| Crystal | Symmetry | System | Method | Remark | Result | measured |
|---|---|---|---|---|---|---|
| α-PtO₂ | P-3m1 | - | vdW-DF3-opt2 | - | density 10.78 g/cm³; energy above the lowest-energy combination of other phases 52 meV/atom | density = 10.2 g/cm³ |
| NaSc3Bi2Te2 | R-3m | - | r2SCAN+rVV10 | - | net magnetic moment μ 0.00 μB/atom | - |
| NaCl-type ScAs | - | +2.4% (001) biaxial strain, out-of-plane dimension fixed | DFT-PBEsol | - | lowest zone-center optical phonon frequency (negative if imaginary) 214.1 cm⁻¹; basal-plane resistivity due to electron-phonon scattering at 300 K 18.41 micro-ohm cm; e-ph resistivity at 300 K (I ∥ c) 15.79 micro-ohm cm; dimensionless electron–phonon coupling λ_el-ph 0.126; electronic mean free path ℓ at 300 K 24.65 nm | unstrained ScAs (Fm-3m): resistivity = 219 μΩ cm (powder, 300 K, four-lead) |
| rutile-type RuO₂ | - | +1.5% (001) biaxial strain | PET-MAD-S 1.6 (machine-learned potential) | - | volume 10.6 A^3/atom | unstrained RuO2 (P42/mnm): volume = 10.45 Å³/atom (diffraction) |
| PtIr₂(NH₃)₁₀Cl₁₀ | C2/m | - | r2SCAN+D4 | - | formation energy per atom -0.62 eV per atom | - |
| YIn2Cu3O6 | C2/m | - | DFT-HSE06 | - | theoretical band-gap energy 2.41 eV | - |
| LiCdPS3 | Cc | - | DFT-r2SCAN | - | volume 21.1 A^3/atom | - |
| Ta₂NbAl₆ | C222 | - | DFT-PBEsol | - | density 6.887 g/cm³; average distance from each atom to its closest neighbor 2.704 Å; lattice parameter a 4.948 Å; b-axis lattice constant 8.666 Å; lattice parameter c 6.936 Å; average distance from the Al site to its 10 nearest neighbors 2.816 Å | - |
| Pd₉In | P4/mmm | - | DFT-PBE | - | density 11.30 g/cm³; energy above the lowest-energy combination of other phases 13 meV/atom; cohesion energy 3.75 eV per atom; density of states at the Fermi energy 1.60 per eV per atom | - |
| CrVO4-type TiPO4 | Cmcm | - | r2SCAN+rVV10 | - | bulk modulus B 109 GPa | bulk modulus = 72 GPa (single crystal, room-temperature X-ray diffraction under pressure) |
| vacancy-ordered double perovskite Cs₂TeCl₆ | - | - | DFT-PBEsol | without LO-TO splitting | highest optical phonon frequency at Γ 279 cm⁻¹ | highest zone-centre phonon = 286 cm⁻¹ (powder, Raman) |
| chalcopyrite CuGaTe₂ | - | - | DD-r2SCANH with spin-orbit coupling | - | theoretical band-gap energy 0.99 eV | band gap = 1.24 eV (chalcopyrite) |
| CdCl2 | R-3m | sheet, 1 layer | r2SCAN+D3(BJ) | - | cleavage energy 0.19 J/m² | - |
| RbCrF₄ | P4/mbm | - | DFT-r2SCAN | - | theoretical band-gap energy 2.65 eV | - |
| Cd₂AsP₃ | Pc | - | r2SCAN+rVV10 | - | theoretical band-gap energy 1.53 eV | - |
| Cs2CaSn4 | C2/c | - | DFT-r2SCAN | - | formation energy per atom -0.42 eV per atom | - |